The ionization potential is 9.32 eV for beryllium, 11.81 eV for bromine, 6.11 eV for thallium, 6.56 eV for scandium, 7.43 eV for manganese and 11.26 eV for carbon.